Computed values

DFT-r2SCAN run on Pt2PmB2C (space group I4/mmm, No. 139) finished: volume = 13.1 Å³ per atom
DFT-HSE06 run on Eu2SeBr2 (space group P-3m1, No. 164) finished: calculated least direct gap = 2.07 eV
r2SCAN+U run on Co2Mn3FeP6O24 (space group P1, No. 1) finished: field gradient Vzz (Fe) = 2.18 ×10²¹ V/m², field gradient's asymmetry (Fe) = 0.79
self-consistent phonons (a learned potential corrected by r2SCAN, on DFT's structure as the potential relaxed it when warm) run on BeScB2 (space group Cmcm, No. 63), temperature: 300 finished: lowest static frequency in the superlattice at 300 K by SCPH in a potential corrected to r2SCAN = 150 cm⁻¹, static frequency of the softest mode that doubles the cell at 300 K by SCPH in a potential corrected to r2SCAN = 150 cm⁻¹, static frequency of the lowest optical mode at Γ at 300 K by SCPH in a potential corrected to r2SCAN = 251 cm⁻¹, anharmonicity σ, with zero-point motion, at 300 K by SCPH in a potential corrected to r2SCAN = 0.19, volume at 300 K by SCPH in a potential corrected to r2SCAN = 9.61 Å³ per atom, vibrational free energy at 300 K by SCPH in a potential corrected to r2SCAN = 78.8 meV per atom
DFT-r2SCAN run on Y2C electride finished: lowest optical phonon at the zone centre (negative if imaginary) = 128.9 cm⁻¹
DFT-r2SCAN run on ZnCa2N2 (space group I4/mmm, No. 139) finished: electronic permittivity = 5.73, ionic permittivity = 8.31, refractive index = 2.39, birefringence = 0.401, reflectance below the gap = 0.169, electronic polarisability = 11.7 Å³ per formula unit
DFT-r2SCAN run on GaZn3Sc6 (space group P2_1/m, No. 11) finished: resistivity times mean free path along worst axis = 36.4 ×10⁻¹⁶ Ω m²
DFT (LDA) run on AgCu3O4 (space group Cmmm, No. 65) (remark: doubtful: it includes the strain energy of another functional's geometry) finished: energy relative to the Fmmm order = 22.43 meV/atom
DFT-r2SCAN run on Sc2Ba3O7 (space group I4/mmm, No. 139) (remark: has imaginary modes; may be too low, without LO-TO splitting) finished: highest phonon frequency = 661 cm-1
DFT-r2SCAN run on IrYC (space group P4_2/mmc, No. 131) finished: electrons per atom (filled shells, Y 4d) = 1.9, band centre from the Fermi level (filled shells, Y 4d) = -3.15 eV, electrons per atom (filled shells, Ir 5d) = 7.6, band centre from the Fermi level (filled shells, Ir 5d) = -3.02 eV, electrons per atom (filled shells, C 2p) = 3.3, band centre from the Fermi level (filled shells, C 2p) = -4.02 eV
DFT-r2SCAN run on RuPrBa2O6 (space group C2/m, No. 12), 300 K finished: frequency below which heat is carried in 100 nm grains (50%) = 111 cm-1, frequency below which heat is carried in 100 nm grains (90%) = 339 cm-1
r2SCAN+U run on Ni5P6O22 (space group P2_1/c, No. 14) finished: elastic constant (C11) = 145 GPa, elastic constant (C12) = 42.9 GPa, elastic constant (C13) = 40.0 GPa, elastic constant (C22) = 93.9 GPa, elastic constant (C23) = 31.7 GPa, elastic constant (C33) = 120 GPa
DFT-r2SCAN run on BiKO2 (space group C2/c, No. 15), (010) biaxial strain, ε∥ = +3%, ε⊥ = 0 finished: energy relative to the unstrained cell = 11.65 meV/atom, mean in-plane stress, positive in tension = 3.029 GPa
DFT-r2SCAN run on Ag4SrSb2 (space group R-3m, No. 166), Sn at infinite dilution (remark: it replaces Sb) finished: heat of solution at saturation = 0.49 eV, change of volume = 0.6 Å³ per solute atom
r2SCAN+rVV10 run on Pd2Se3 (space group Cmcm), (010) surface, ending in 2 Se over Se finished: surface energy = 0.17 J/m²
r2SCAN+rVV10 shifted to the HSE06 gap run on MnRaSbF (space group P4/nmm, No. 129) finished: refractive index at long wavelengths = 2.71, electronic permittivity = 7.33, refractive index at 589 nm = 3.09, birefringence at long wavelengths = 0.292, birefringence at 589 nm = 0.353, onset of direct absorption at 1 per μm = 1.64 eV
DFT-r2SCAN run on Cu2Rh3Y (space group P6/mmm, No. 191) finished: width of hyperbolic range = 0.00 eV, mean interband ε2 from 800 to 2500 nm = 61
DFT-r2SCAN run on Ba10Ge7O3 (space group P-6m2) finished: permittivity at 633 nm (ε1) = 7.2, permittivity at 633 nm (ε2) = 5.7
r2SCAN+rVV10 run on Ag3AuTe2 (space group Ibam) finished: absorption of a small sphere in water (400 to 700 nm) = 10 μm²/μm³, absorption of a small sphere in water (700 to 1350 nm) = 2.7 μm²/μm³
r2SCAN+rVV10 run on orthorhombic Ga2Se3 finished: bulk modulus = 38 GPa [lab value: Ga2Se3 (Cc): bulk modulus 51 GPa (powder, high-pressure X-ray diffraction)]
r2SCAN with HSE06 band edges run on largely disordered SrTl/HfO2, with 4.5 interfacial O atoms per nm² (remark: a learned potential made the glass; doubtful) finished: hole barrier = 4.491 eV
r2SCAN+rVV10 run on Y4CN (space group Imma, No. 74) finished: shear modulus = 47 GPa, Young's modulus = 118 GPa
PBEsol+U run on Ga2CoS4 (space group I-4, No. 82), magnetic ordering: 120° spiral finished: largest spin moment on one atom = 2.325 μB, energy relative to the parallel start = -4.103 meV per Co atom
PET-OMat-S+D3(BJ) (machine-learned potential) run on BeO (space group P42/mnm), +2.4% biaxial strain in the (100) plane finished: mean lattice thermal conductivity at 300 K = 177.3 W/(m K), lattice thermal conductivity across the c axis at 300 K = 142.6 W/(m K), lattice thermal conductivity along the c axis at 300 K = 246.8 W/(m K), mean lattice thermal conductivity at 300 K with a single isotope of each element = 178.9 W/(m K) [lab value: unstrained BeO (P63mc): thermal conductivity 270 W/(m K) (substrate ceramic), thermal conductivity 240 W/(m K) (298 K); unstrained BeO (bromellite, P63mc): thermal conductivity 370 W/(m K) (in the basal plane)]
DFT-r2SCAN run on Al4Ag3 (space group Imm2, No. 44) finished: plasma frequency = 7.60 eV, rms Fermi velocity = 10.3 ×10⁵ m/s, resistivity times mean free path = 9.34 ×10⁻¹⁶ Ω m², lowest plasma frequency = 7.22 eV, highest plasma frequency = 8.19 eV, resistivity times mean free path along best axis = 8.39 ×10⁻¹⁶ Ω m²
rVV10 run on HfTaSeTe3 (space group Pm) finished: bulk modulus = 33 GPa
r2SCAN+rVV10 run on SnCuBi2Se5 (space group Cmc2_1, No. 36) finished: band centre from the Fermi level (filled shells, Sn 5s) = -6.56 eV, electrons per atom (filled shells, Sn 5p) = 1.9, electrons per atom (filled shells, Se 4p) = 4.6, band centre from the Fermi level (filled shells, Se 4p) = -3.25 eV
r2SCAN with spin–orbit coupling run on MoMnCo2 (space group Fm-3m) finished: spin magnetisation = 1.55 T
DFT-r2SCAN run on CuZnScO3 (space group R3m) finished: electronic permittivity by r2SCAN = 4.89
DFT-r2SCAN run on Ni8Ge(100) (space group I4/mmm, No. 139), top layer Ni2Ge, then 3 Ni finished: work function = 4.41 eV
DFT (LDA) run on Bi3Se4 (space group R-3m), sheet, 1 layer finished: cleavage energy = 0.28 J/m²
DFT-PBEsol run on MnFeIr2 (space group I-4m2) (remark: doubtful) finished: lowest optical phonon at the zone centre (negative if imaginary) = 130.1 cm⁻¹